Compound, Space group, System, Theory, Calculated energy band gap [eV], experiment
monoclinic C2H3AuClN, "P2_1/m, No. 11", at a pressure of 0.5 GPa, M08-SO, 6.65, -
triclinic C6H4F8N2O6, "P-1, No. 2", +0.8% (100) biaxial strain, evGW@r2SCAN, 10.45, -
rock salt barium monoselenide, "Fm-3m, No. 225", -, HSE, 2.81, band gap 3.58 eV
monoclinic MnGa2I4Br4, "C2/m, No. 12", -, HSE, 3.40, -
tetragonal CrCo2Ga intermetallic, "I4/mmm, No. 139", -, HSE, 0.00, -
cubic TaRuIrZn intermetallic, "F-43m, No. 216", -, HSE, 0.17, -
orthorhombic BaPuS3 (barium plutonium sulfide), "Pnma, No. 62", -, r2SCAN+rVV10, 0.51, -
tetragonal Sr3In2O5Se, "P4/mmm, No. 123", in the Ba3In2O5Se lattice, HSE, 0.91, -